Simulation summary

We ran r2SCAN+rVV10 shifted to the HSE06 gap on NaCdPS4 [I-4] and found that its refractive index at 589 nm (across c) is 2.16 and its refractive index at 589 nm (along c) is 2.06. We ran PBEsol on Cs<sub>2</sub>NaIrCl<sub>6</sub> [Fm-3m, cubic] and found that its formation energy is -1.46 eV per atom. When HfSiO4 [F-43m] is calculated with GW (G₀W₀@HSE06), the calculated smallest direct gap is 7.611 eV. When orthorhombic ZnSnN2 [Pna21] is calculated with HSE06, the formation energy is 0.02 eV per atom. We ran r2SCAN on La<sub>3</sub>Cu<sub>4</sub>Al<sub>4</sub> [I-43m, cubic] and found that its states at the Fermi level per eV per atom of its element (La 5d) is 1.08, its states at the Fermi level per eV per atom of its element (La 4f) is 0.072, its states at the Fermi level per eV per atom of its element (Cu 3d) is 0.12 and its states at the Fermi level per eV per atom of its element (Al 3p) is 0.44. When cubic calcium metasilicate perovskite [Pm-3m, cubic] is calculated with TASK (remark: doubtful), the hole mass (harmonic mean over directions) is 1.422 m_e. We ran HSE06 on a P-on-Ge substitution (PGe) (site 2 of 3) in Sn<sub>2</sub>Ge<sub>3</sub>Si<sub>7</sub> [Pm, monoclinic] (sublattice concentration 1/6) and found that its calculated widest gap near the Fermi level is 0.581 eV and its calculated gap between filled and empty levels is 0.000 eV. We ran r2SCAN+rVV10 on the orthorhombic Y<sub>3</sub>TaO<sub>7</sub>(010)/pyroxene-type BiGaO<sub>3</sub>(001) interface and found that its work of separation is 1.20 J/m², its shortest distance across is 1.85 Å and its interface dipole is -0.642 eV. We ran r2SCAN+rVV10 on Na2Y2UTe6 [C2/m] and found that its hole mass (at 10° from [101]) is 1.3 m_e, its hole mass (along b) is 4.9 m_e and its hole mass (at 13° from [10−1]) is 7.3 m_e. We ran r2SCAN shifted to the HSE06 gap on YMg2MnH8 [P-3m1, No. 164] and found that its calculated onset above band gap is 0.63 eV, its onset of direct absorption at 10 per μm is 3.35 eV, its direct absorption at 589 nm is 0.00 per μm and its efficiency of an ideal solar cell 0.5 μm thick by direct absorption is 5.5 %. We ran HISS+SOC on Ba<sub>2</sub>AuP (11-20) [R3m, rhombohedral] (4.6 Å thick) and found that its surface ionization energy is 3.44 eV. We ran r2SCAN on BaMg<sub>5</sub>Cu<sub>2</sub> [Immm, orthorhombic] and found that its colour CIELAB (L*) is 88, its colour CIELAB (a*) is -1, its colour CIELAB (b*) is 4 and its colour CIELAB (C*) is 5. We ran r2SCAN on Ca3NiCu2 [Pnma] and found that its mean Bader basin volume (Ca) is 16.3 Å³, its mean Bader basin volume (Ni) is 24.0 Å³ and its mean Bader basin volume (Cu) is 33.3 Å³. When a sheet of GaAlSeS (two layers, turned 180°, Se over S) is calculated with HISS, the calculated smallest direct gap is 3.303 eV. We ran r2SCAN+rVV10 shifted to the HSE06 gap on C<sub>4</sub>H<sub>2</sub>CsN<sub>3</sub>O<sub>4</sub> [P2<sub>1</sub>/c, monoclinic] and found that its onset of direct absorption at 1 per μm is 5.22 eV, its calculated onset above band gap is 0.26 eV, its onset of direct absorption at 10 per μm is 5.42 eV, its direct absorption at 589 nm is 0.00 per μm and its efficiency of an ideal solar cell 0.5 μm thick by direct absorption is 0.0 %. We ran the study of a defect (r2SCAN, against HSE06's band edges, with one trapped carrier's self-interaction removed) on a Cu-on-Mg substitution (CuMg) in NaCl-type magnesium selenide and found that its defect's formation energy in mid-gap, under the growth that favours it is 0.55 eV. When tetragonal pentamolybdenum trisilicide [I4/mcm, tetragonal] (pressure: 4 GPa) is calculated with PBEsol, the volume is 13.8 Å³ per atom. When Mo5Si3 (I4/mcm) at ambient pressure is measured, the volume is 14.17 Å³/atom (diffraction). We ran r2SCAN on CaMo<sub>2</sub>O<sub>7</sub> [P2<sub>1</sub>, monoclinic] and found that its static dielectric constant is 5.8. We ran r2SCAN+rVV10 on the cubic YSe(100)/trigonal CaCd<sub>2</sub>P<sub>2</sub>(10-11) interface (remark: this method failed a lab check: work of separation) and found that its work of separation is 0.805 J/m². When Hf<sub>6</sub>C<sub>3</sub>ON<sub>2</sub> [C2/m, monoclinic] is calculated with r2SCAN, the colour CIELAB (L*) is 80, the colour CIELAB (a*) is 1, the colour CIELAB (b*) is 38 and the colour CIELAB (C*) is 38. We ran r2SCAN + spin-orbit coupling on holes in the valence band of CaBi<sub>2</sub>Te<sub>4</sub> [R-3m, rhombohedral] (remark: The undoped crystal's own electrons and holes change the coefficient by 10 μV/K or more up to 10¹⁸ per cm³ at 300 K, up to 10¹⁹ at 600 K and up to 10²⁰ at 900 K, and the second set's often at heavier doping and lower temperature too. Those values, of which some even have their sign reversed, hang on the gap, and on giving electrons and holes the same relaxation time. r2SCAN usually makes a gap too narrow. HSE06 gives these bands a gap of 0.16 eV) and found that its Seebeck coefficient at 600 K (doping 1e+18 per cm³) is -48 μV/K, its Seebeck coefficient at 600 K (doping 1e+19 per cm³) is 91 μV/K and its Seebeck coefficient at 600 K (doping 1e+20 per cm³) is 125 μV/K. When ordered Ba<sub>0.75</sub>Sr<sub>0.25</sub>MgF<sub>4</sub> [Cm, monoclinic] is calculated with r2SCAN, the electron Frohlich coupling is 5.38, the electron polaron binding is 221 meV, the electron polaron mass is 2.7 m_e, the hole Frohlich coupling is 28.8 and the mean longitudinal polar phonon is 38 meV. We ran r2SCAN on BaRuInGa2 [P4/mmm] and found that its permittivity at 633 nm (ε1) is 15 and its permittivity at 633 nm (ε2) is 16. We ran r2SCAN on B11 TiAu and found that its mean Bader basin volume (Ti) is 12.4 Å³ and its mean Bader basin volume (Au) is 21.3 Å³.